Formula & Space group & Case & Functional & Remark & Result & measured \\
\hline
cubic VMoMnGe & F-43m & - & DFT-PBEsol & not the ground state & lattice constant a 5.936 Å; density 8.716 g/cm³; mean distance to the nearest neighbour 2.570 Å; mean distance from V to its 8 nearest neighbours 2.570 Å & - \\
triclinic Cu4Mo5O17 & P-1 & - & HSE06 with spin–orbit coupling & The electrons are so heavy that they may hop rather than move in bands, which the calculation assumes & undoped conductivity over relaxation time (best conducting, 900 K) 0.00019 ×10¹⁸ per Ω m s; undoped conductivity over relaxation time (second, 900 K) 0.00013 ×10¹⁸ per Ω m s; undoped conductivity over relaxation time (third, 900 K) 0.00011 ×10¹⁸ per Ω m s & - \\
tetragonal CsPb2F5 & I4/mmm & +1.6% strain applied along the [100] axis & DFT-r2SCAN & - & lowest optical phonon at the zone centre (negative if imaginary) 50.38 cm⁻¹; mean electronic relative permittivity 3.109; long-wavelength refractive index (mean over directions) 1.763 & - \\
L21 ScPt2In(100) & - & terminated by a half layer of Pt over ScIn & DFT-r2SCAN & - & outer atoms move out from slab middle (Pt) -0.23 Å & - \\
rhombohedral Li4Mn3NbS8 & R-3m & - & DFT-HSE06 & - & calculated band gap 0.0 eV & - \\
2L-GeSe & - & - & r2SCAN+rVV10 & - & work of separation 0.453 J/m²; shear stiffness 29.2 GPa/nm; gap between the layers' outermost nuclei 2.79 Å & - \\
cubic HgCr2O4 & Fd-3m & - & r2SCAN+U & - & site moments (Cr) 2.50 μB & ordered moment 1.74 μB (for Cr, assuming a single magnetic phase, at a low temperature, by neutron diffraction, on a polycrystal) \\
tetragonal CrMn3Ir12 & P4/mmm & - & DFT-r2SCAN & - & field gradient Vzz (Cr) -0.41 ×10²¹ V/m²; field gradient's asymmetry (Cr) 0.00; quadrupole coupling size (Cr) 1.48 MHz; highest NQR line (Cr) 0.742 MHz & - \\
orthorhombic CsGdCdSe3 & Cmcm & temp. 300 K & r2SCAN+rVV10 & - & median speed (heat carriers along the worst direction) 0.81 km/s; median lifetime (heat carriers along the worst direction) 13 ps & - \\
orthorhombic NbW5Mo6 & Immm & - & DFT-r2SCAN & - & unscreened plasma energy of free electrons 6.49 eV; least unscreened plasma energy over polarisations 6.29 eV; lowest plasmon 15.41 eV; plasmonic quality −ε1/ε2 at 633 nm 0.05; sunlight absorbed by an opaque piece 36 %; daylight through a 10 nm film 18 % & - \\
cubic Co2TiIn & Fm-3m & - & DFT-r2SCAN & - & interband ε2 (3 eV) 26; interband ε2 (5 eV) 7.9 & - \\
orthorhombic Ba2Pd2Bi3 & Cmcm & - & r2SCAN+rVV10 & - & formation energy -0.7 eV per atom & - \\